Computed values

1. ordered Hf0.4Zr0.6O2 [I4/mmm]: DFT (r2SCAN) volume 10.9 Å³ per atom
2. ordered In0.75Al0.25N [Pm]: PET-OMat-S (machine-learned potential) shear modulus (Hill average) 65.67 GPa, Young's modulus (Hill average) 169.2 GPa, Poisson's ratio (Hill average) 0.288, Vickers hardness (empirical estimate) 9.917 GPa, longitudinal speed of sound in a polycrystal 6.018 km/s, transverse speed of sound in a polycrystal 3.283 km/s
3. anti-NiAs-type NNb: DFT (r2SCAN) volume 10.7 Å³ per atom [experiment: volume 10.55 Å³/atom (diffraction)]
4. CeFeSnH2 [Cmcm]: DFT (r2SCAN) largest atomic moment 1.96 μB, magnetisation 0.00 T, size of the spin polarisation at Fermi level 0.0 %, lead of parallel spins over the best other order -16 meV per magnetic atom
5. marcasite FeS2 [Pnnm], +1.5% uniaxial strain along [001]: DFT (PBEsol) longest distance from Fe to its first shell of neighbours 2.223 Å, mean transverse strain -0.339 %
6. alpha-Cr: DFT (r2SCAN) density of states within about 0.2 eV of the Fermi level 0.616 states/eV per atom, mean Fermi velocity 5.673 10⁵ m/s
7. ZrTiO4 [I41/a], neutral O interstitial, 24-atom cell, from the pure elements: MACE-MPA-0+D3(BJ) (machine-learned potential) formation energy 1.60 eV
8. Co2Nb3Tc [Fmm2]: DFT (r2SCAN) net magnetic moment 0.00 μB per atom
9. Al2Be2S5 [P1]: DFT (r2SCAN) formation energy -1.21 eV per atom
10. hexagonal TeZn [P63mc]: DFT (PBE) formation energy -0.46 eV per atom [experiment: TeZn (F-43m): formation enthalpy -119 kJ/mol (at 298 K)]
11. Be3Mn3O12S2 [Ia-3d]: r2SCAN+U calculated least direct gap 3.31 eV
12. BGaP2 [R3m]: DFT-LDA calculated smallest direct gap 1.208 eV
13. AlB2-type B2Nb [P6/mmm], +1% strain applied along the [0001] axis: MACE-MPA-0 (machine-learned potential) lowest optical phonon at the zone centre (negative if imaginary) 349.2 cm⁻¹
14. Au2NaO4Pt [C2/m]: DFT (r2SCAN) formation energy -0.61 eV per atom
15. B2Ti [I41/amd]: DFT (r2SCAN) net magnetic moment 0.00 μB per atom
16. AsMnPd [F-43m]: DFT (PBE) net magnetic moment 1.36 μB per atom
17. Co2Fe2InSnTi2 [R-3m]: DFT (r2SCAN) net magnetic moment 0.00 μB per atom
18. ordered Ge0.25Si0.75 [P-4m2], -2.4% equibiaxial strain in (001): DFT (PBEsol) shear modulus (Hill average) 56.30 GPa, Young's modulus (Hill average) 142.0 GPa, elastic constant C11 185.0 GPa, elastic constant C12 42.71 GPa, elastic constant C13 67.01 GPa, elastic constant C33 169.0 GPa
19. ordered Sc0.5Ga0.5N [R-3m], 16 GPa: DFT (PBEsol) (remark: without LO-TO splitting) highest zone-center phonon frequency 691 cm⁻¹
20. YPd2Sn [Fm-3m]: LAK formation energy -0.79 eV per atom
21. ordered ZnSi0.75Ge0.25N2 [P1]: DFT (PBE) shear modulus (Hill average) 83.90 GPa, Young's modulus (Hill average) 215.2 GPa, highest zone-centre vibration of the computed cell 866.3 cm⁻¹, energy of mixing from ZnGeN2 and ZnSiN2 in the P21/c structure 3.641 meV/atom, Poisson's ratio (Hill average) 0.283, longitudinal speed of sound in a polycrystal 7.581 km/s
22. Li8O6Si [P63cm], +4.5% shear deformation between [11-20] and [1-100]: DFT (PBEsol) mean distance to the nearest neighbour 1.829 Å, shortest distance from O to its first shell of neighbours 1.641 Å, longest distance from O to its first shell of neighbours 2.034 Å
23. CrCs2O4 [P21/m]: DFT (r2SCAN) net magnetic moment 0.00 μB per atom
24. AcB2C2 [P4/mbm]: DFT (r2SCAN) net magnetic moment 0.00 μB per atom
25. CsCl-type CsBr [Pm-3m]: DFT (r2SCAN) bulk modulus 16 GPa [experiment: bulk modulus 15.7 GPa (B2 (CsCl-type))]
26. alpha-Ti [P63/mmc]: DFT (PBEsol) elastic Debye temperature 402.1 K [experiment: Debye temperature 415 K (α, A3)]
27. Al8Fe4Sc [I4/mmm]: DFT (r2SCAN) density 4.37 g/cm³, energy above competing phases -32 meV/atom, cohesive energy 4.33 eV/atom, states at Fermi level 0.45 per eV per atom
28. Cl6Tl2Zr [P21/c]: r2SCAN, of the electrons alone, at long wavelengths birefringence 0.009, refractive index 1.949
29. fcc Ag, -3% equibiaxial strain in (001): PW91 density of states within about 0.2 eV of the Fermi level 0.259 states/eV per atom, mean Fermi velocity 14.31 10⁵ m/s, Drude plasma energy (mean over directions) 9.331 eV, Drude plasma energy (in the basal plane) 9.323 eV, Drude plasma energy (along c) 9.348 eV, resistivity times mean free path, ρλ (mean over directions) 8.262 10⁻¹⁶ Ω m² [experiment: unstrained Ag (Fm-3m): plasma energy 9.2 eV (Drude plasma energy), plasma energy 9.1 eV (Drude model parameter), plasma energy 9 eV]
30. ordered Rb0.25Na0.75Br [Pm-3m]: DFT-LDA mean electron effective mass 0.32 electron masses
31. Cr3Ir3P2Si [Amm2]: DFT (PBE) largest atomic moment 2.73 μB, magnetisation 0.00 T, size of the spin polarisation at Fermi level 0.0 %, lead of parallel spins over the best other order -194.6 meV per magnetic atom
32. AuO2 [P42/mnm]: DFT (r2SCAN) density 10.73 g/cm³, energy above competing phases 231 meV/atom, cohesive energy 2.93 eV/atom, states at Fermi level 0.28 per eV per atom